Formula	Symmetry	Case	lab value	Functional	Remark	Result
Li3CuMn2Te4	P-42m	-	-	r2SCAN	-	volumetric mass density 4.58 g cm⁻³; decomposition energy (negative if stable) 96 meV/atom; energy of cohesion 3.10 eV/atom
C15 LaPt₂	-	-	-	r2SCAN	-	Fermi velocity vF 5.07 10⁵ m/s
Ca2HfTe4	Cmmm	-	-	r2SCAN	-	volumetric mass density 5.25 g cm⁻³; decomposition energy (negative if stable) 47 meV/atom; energy of cohesion 4.29 eV/atom
cubic Sr₂ZrGeO₆	Fm3̄m	-	-	r2SCAN	-	cell volume per atom 12.4 Å³ per atom
rhombohedral HgNi₃SbO₈	R3̄m	double counting: following, kelvin: 600	-	PBEsol+DMFT at 600 K, paramagnetic	-	calculated energy gap of the paramagnetic state from dynamical mean-field theory 0.0 eV; m*/m_DFT from DMFT 3.8; γ per formula unit (DMFT) 57.8 mJ/(mol K²); largest long-lived local moment along one axis in paramagnetic DMFT 1.0 μ_B; largest instantaneous local magnetic moment along one axis from DMFT 1.40 μ_B
monoclinic FeCr₂Te₄	C2/m	-	-	r2SCAN	-	volumetric mass density 6.51 g cm⁻³; decomposition energy (negative if stable) 52 meV/atom; energy of cohesion 3.27 eV/atom; DOS at EF 0.30 per eV per atom
cubic MgO	Fm3̄m	-0.8% [001] uniaxial strain	unstrained MgO (Fm-3m): volume 9.33 Å³/atom (diffraction)	rigid-ion Morse (force field)	-	cell volume per atom 9.5 Å³ per atom
trigonal Cs₃Sn₂I₉	P3m1	-	-	r²SCAN+rVV10	-	volumetric mass density 4.79 g cm⁻³; decomposition energy (negative if stable) 4 meV/atom; energy of cohesion 2.67 eV/atom
CsNO2	P3121	-	-	r²SCAN+rVV10	-	calculated minimum vertical gap between the valence and conduction bands 2.91 eV
RbCuHfTe3	P21/m	-	-	r²SCAN+rVV10	-	volumetric mass density 6.38 g cm⁻³; energy of cohesion 4.10 eV/atom
cubic Cs₂SiF₆	Fm3̄m	neutral interstitial Cu atom, 36-atom host supercell, chemical potentials taken from the elemental phases	-	PBE+D3(BJ)	doubtful: it includes the strain energy of another functional's geometry	formation enthalpy 4.01 eV
geikielite (MgTiO₃)	-	(0001)-oriented surface, 13.9 Å thick film	bulk MgTiO3 (geikielite, R-3): band gap 3.7 eV	PBEsol	-	calculated energy band gap 3.58 eV
cubic perovskite CsHgCl₃	-	-	-	HSE06 with spin-orbit coupling	-	E_inv (HSE06, negative for inverted bands) 1.95 eV; Eg (HSE06+SOC) 0.45 eV; HSE06 topological band gap 0.00 eV
NaNb2Se3S	P3m1	-	-	r²SCAN+rVV10	-	magnetization M 0.00 μB per atom
Ca2CdBiAs	Cmc21	-	-	r²SCAN with spin-orbit coupling	-	r²SCAN-calculated overall uniaxial share of spin polarisation at the conduction band edge 87 %; valley splitting at the valence band maximum (r2SCAN) 0.000 meV
W3Be	Pm-3n	-	-	PBE	-	volumetric mass density 16.00 g cm⁻³; decomposition energy (negative if stable) 242 meV/atom; energy of cohesion 7.10 eV/atom; DOS at EF 0.36 per eV per atom